{"compound": "Co4Pt3", "space_group": "I4/mmm", "method": "r²SCAN", "cell length a [Å]": 2.685, "c [Å]": 25.01, "crystal density [g/cm3]": 15.13, "nearest-neighbor distance averaged over all atoms [Å]": 2.522}
{"compound": "NbGaBa2O6", "space_group": "No. 225", "system": "vacant O site (Vac(O))", "method": "r2SCAN with HSE06 band edges", "E(-/2-) - E_VBM [eV]": 4.44}
{"compound": "1T-palladium diselenide", "space_group": "No. 164", "system": "ε_[0001] = -2%, uniaxial", "method": "MACE-MPA-0 (machine-learned potential)", "volume [Å3/atom]": 20.2, "measured": "unstrained PdSe2 (Pbca): volume 21.20 Å³/atom (diffraction)"}
{"compound": "iridium monoboride (IrB)", "space_group": "No. 216", "method": "HSEsol", "theoretical smallest valence-to-conduction band separation at the same k-point [eV]": 0.53, "theoretical fundamental gap including spin–orbit effects [eV]": 0.00, "crystal density [g/cm3]": 13.45, "formation energy ΔEcp relative to the most competing phases [meV/atom]": 414}
{"compound": "RuMg2NaH7", "space_group": "No. 194", "method": "r²SCAN", "absolute value of the nuclear quadrupole coupling constant of magnesium [MHz]": 2.23, "highest-frequency Mg NQR line [MHz]": 0.669, "Ru-site Vzz [×10²¹ V/m²]": 0.96, "Ru-site field-gradient asymmetry parameter": 0.00, "absolute value of the nuclear quadrupole coupling constant of ruthenium [MHz]": 10.7, "highest-frequency Ru NQR line [MHz]": 3.21}
{"compound": "(11-20) Ni2TiZrGe2 surface", "space_group": "No. 160", "system": "4.0-Å-thick slab", "method": "HSE", "theoretical minimum direct energy gap [eV]": 0.810}
{"compound": "Y2PdSn2", "space_group": "C2/m", "method": "r²SCAN", "Pd–Sn nearest-neighbor distance [Å]": 2.65, "Y–Sn nearest-neighbor distance [Å]": 3.13}
{"compound": "Ti2HfC3", "space_group": "No. 164", "system": "double counting: fixed, bands: r2scan, kelvin: 600", "method": "r2SCAN+DMFT at 600 K with a fixed double counting, paramagnetic", "DMFT bandgap Eg in the PM phase [eV]": 0.0, "DMFT mass enhancement": 1.03, "γ_DMFT per f.u. [mJ/(mol K²)]": 1.8, "max. long-lived local moment mz (DMFT, PM phase) [μ_B]": 0.00, "max. local √⟨m_z²⟩ (DMFT) [μ_B]": 1.46}
{"compound": "Ni2Bi2S5", "space_group": "No. 12", "method": "r2SCAN+rVV10", "ΔEf [eV atom⁻¹]": -0.42}
{"compound": "Cu3YBa2O6F", "space_group": "No. 47", "method": "r²SCAN", "E_hull [meV/atom]": 65, "cohesive energy [eV atom⁻¹]": 5.12, "crystal density [g/cm3]": 6.26}
{"compound": "indium(I) sulfide (In2S)", "space_group": "No. 12", "method": "GGA-PBEsol", "volume [Å3/atom]": 24.9}
{"compound": "CuKCs2F6 double perovskite", "method": "r²SCAN", "volume [Å3/atom]": 17.9}
{"compound": "PtIrB", "space_group": "No. 11", "system": "193Ir Mössbauer parameters", "method": "r²SCAN", "Ir IS vs. Ir metal [mm/s]": -0.08}
{"compound": "(1 1 0) Pd2MgCa surface", "space_group": "No. 225", "method": "r²SCAN", "γ_surf [J m-2]": 0.77}
{"compound": "Cr3V3Si2", "space_group": "No. 155", "method": "r²SCAN", "modulus of elasticity in shear [GPa]": 151, "Young's modulus (Y) [GPa]": 375, "Poisson's coefficient ν": 0.24, "crystal density [g/cm3]": 6.35, "bulk modulus of elasticity [GPa]": 239, "universal anisotropy factor AU": 0.05}
{"compound": "zinc-blende gallium phosphide", "space_group": "No. 216", "system": "Si dopant on a P site (Si(P))", "method": "HSE", "remark": "shallow levels aren't counted", "highest thermodynamically stable charge state [e]": 0, "most negative thermodynamically stable charge state [e]": -1}